Calculated properties

At the r²SCAN+rVV10 level, silicon boron aluminum oxynitride glass (B/(Si+B+Al) = 0.13, Al/(Si+B+Al) = 0.09, N/(N+O) = 0.71) (remark: a learned potential made the glass) shows a longitudinal sound speed c_L of 9.02 km/s and a transverse acoustic velocity of 5.20 km/s. Experimentally, YS (Fm-3m) has a longitudinal speed of sound of 5.794 km/s (single crystal, isotropic average of ultrasonic single-crystal elastic constants) and a Debye temperature of 387 K (NaCl structure, from elastic constants, from measured elastic constants). According to r2SCAN meta-GGA, rock salt YS has a longitudinal acoustic velocity (v_L) of 5.87 km/s and a Debye temperature θ_D of 362 K. At the r²SCAN+rVV10 level, amorphous Si59B31Ti10 oxide (remark: a learned potential made the glass; the cells have voids) shows a longitudinal sound speed c_L of 4.92 km/s and a transverse acoustic velocity of 2.90 km/s. As measured, AlAs (F-43m) has a longitudinal speed of sound of 5.7 km/s (approximate, derived from GaAs/AlAs superlattice line frequencies with elastic model, along growth axis, Raman folded acoustic phonons) and a Debye temperature of 417 K (cubic, 300 K). According to optB88-vdW, zinc blende AlAs [F-43m] has a longitudinal acoustic velocity (v_L) of 5.84 km/s, a transverse elastic wave velocity of 3.38 km/s and a Debye temperature θ_D of 388 K. Measurements on Al20V2La (Fd-3m) find a Debye temperature of 430 K (CeCr2Al20-type cubic, powder, calorimetric, heat capacity). At the r2SCAN meta-GGA level, cubic Al20V2La [Fd-3m] shows a longitudinal acoustic velocity (v_L) of 7.42 km/s, a transverse elastic wave velocity of 4.44 km/s and a Debye temperature θ_D of 575 K. According to r²SCAN+rVV10, Si0.45Ba0.3B0.18La0.07O1.57 glass (remark: a learned potential made the glass) has a longitudinal sound speed c_L of 4.33 km/s and a transverse acoustic velocity of 2.29 km/s. Experimentally, Fe (Im-3m) has a longitudinal speed of sound of 5950 m/s (polycrystal, electrolytic), a transverse speed of sound of 3200 m/s and a Debye temperature of 467 K (α, bulk). According to r²SCAN+D3, bcc Fe [Im-3m] has a longitudinal acoustic velocity (v_L) of 5.86 km/s, a transverse elastic wave velocity of 2.94 km/s and a Debye temperature θ_D of 426 K. Experiment gives HfRh (phase not stated) a Debye temperature of 270 K (calorimetric, annealed 3 h at 1600 C). According to RPBE, HfRh [Pm-3m] has a longitudinal acoustic velocity (v_L) of 3.93 km/s, a transverse elastic wave velocity of 1.41 km/s and a Debye temperature θ_D of 175 K. In experiments on V3Ir (Pm-3n), the Debye temperature is 445 K (A15). According to optB86b-vdW, A15 V3Ir [Pm-3n] has a longitudinal acoustic velocity (v_L) of 6.25 km/s, a transverse elastic wave velocity of 3.43 km/s and a Debye temperature θ_D of 477 K. At the r²SCAN+rVV10 level, amorphous B49Si40P11 oxide (remark: a learned potential made the glass) shows a longitudinal sound speed c_L of 4.95 km/s and a transverse acoustic velocity of 3.02 km/s. According to r²SCAN+rVV10, amorphous B66K18Si16 oxide (remark: a learned potential made the glass) has a longitudinal sound speed c_L of 3.99 km/s and a transverse acoustic velocity of 2.34 km/s. As measured, SnNiTi (F-43m) has a Debye temperature of 417 K (calorimetric, low-temperature specific heat). According to PBE+D3, half-Heusler SnNiTi has a longitudinal acoustic velocity (v_L) of 5.65 km/s, a transverse elastic wave velocity of 3.17 km/s and a Debye temperature θ_D of 409 K.